hybrid DFT (HSE06) gives triclinic vanadium pentoxide (No. 2) a high-frequency dielectric constant ε$_{∞}$ of 4.35, a n of 2.08, a birefringence of 0.580, a below-gap reflectance of 0.124 and an electronic polarizability of 12.0 Å³ per formula unit. Experimentally, V2O5 (Pmmn) has an electronic permittivity of 4 and a refractive index of 2.42. DFT (r2SCAN) gives Y2ScZn2 (P4/mbm) a total magnetic moment per atom of 0.00 Bohr magnetons per atom. vdW-DF2 predicts that monoclinic Br$_{4}$I$_{2}$Pb$_{2}$Sr (No. 6) has a calculated electronic band gap of 2.24 eV. DFT (r2SCAN) gives rhombohedral Ba$_{3}$In$_{2}$Sn$_{7}$ (No. 166) a V/N of 32.0 Å³/atom. r²SCAN+rVV10 gives a neutral vacancy on the Ba sublattice in cubic AsBaPt (Ba-rich) an unrelaxed defect formation energy of 3.64 eV and a ΔM$_{net}$ of 0.0 μB. DFT (r2SCAN) predicts that rhombohedral Li$_{4}$NbO$_{12}$Ta$_{3}$ (No. 146) has a phonon-induced slope of E$_{g}$(T) at 300 K without thermal expansion of -0.96 meV/K, a band gap ZPR at fixed lattice parameters of -664 meV and a phonon-induced band gap shift at 300 K (fixed lattice, including zero-point motion) of -829 meV. DFT (r2SCAN) predicts that Mo5Re24 (I-43m) has a partial DOS of Mo 4d states at E$_{F}$ per eV and Mo atom of 1.13 and a partial DOS of Re 5d states at E$_{F}$ per eV and Re atom of 0.84. DFT (r2SCAN) gives tetragonal B$_{3}$BeTh (No. 127) a total magnetic moment per atom of 0.00 Bohr magnetons per atom. r²SCAN+rVV10 gives Ba3Cu2Sb4 (C2/m) a reflectivity (450 nm) of 41 %, a reflectivity (550 nm) of 40 %, a reflectivity (633 nm) of 47 % and a reflectivity (650 nm) of 48 %. HSE06+D3(BJ) predicts that gamma-gallium selenide has a calculated electronic band gap of 1.85 eV. Experimentally, it has a band gap of 2.1 eV (Photoluminescence). phonons at Γ and the response to a field (r²SCAN+rVV10) gives NaSb3O4Cl2 (Amm2) a static permittivity entered in the AMSET transport calculation of 25.9 and an effective polar phonon energy of 43 meV. DFT (r2SCAN) predicts that hexagonal HfMg$_{14}$Zn (No. 187) has a Hf 5d orbital occupancy per atom of 4.1, a Hf 5d-band center vs. E$_{F}$ (occupied states) of -1.12 eV, a Zn 3d orbital occupancy per atom of 10 and a Zn 3d-band center vs. E$_{F}$ (occupied states) of -7.40 eV. DFT (r2SCAN) gives Cu3PSe4 (Pmn21) a highest infrared-active longitudinal optical mode frequency of 379 1/cm. HSE06 + spin-orbit coupling predicts that electrons in Ag2SiS3 (P21/c) has a maximum S²σ/τ at 300 K of 2.1 ×10¹⁰ W/(m K² s), a maximum S²σ/τ at 600 K of 5.7 ×10¹⁰ W/(m K² s) and a maximum S²σ/τ at 900 K of 11 ×10¹⁰ W/(m K² s). DFT (r2SCAN) gives rhombohedral AlF$_{6}$K$_{2}$Tl (No. 148) an in-plane (ab) hole effective mass of 13 m0 and a c-axis hole mass m$_{h}$,c of 17 m0. DFT (r2SCAN) predicts that tetragonal NpOSe (No. 129) has a saturation magnetization of 0.66 T and a spin polarization at the Fermi level of 92 %.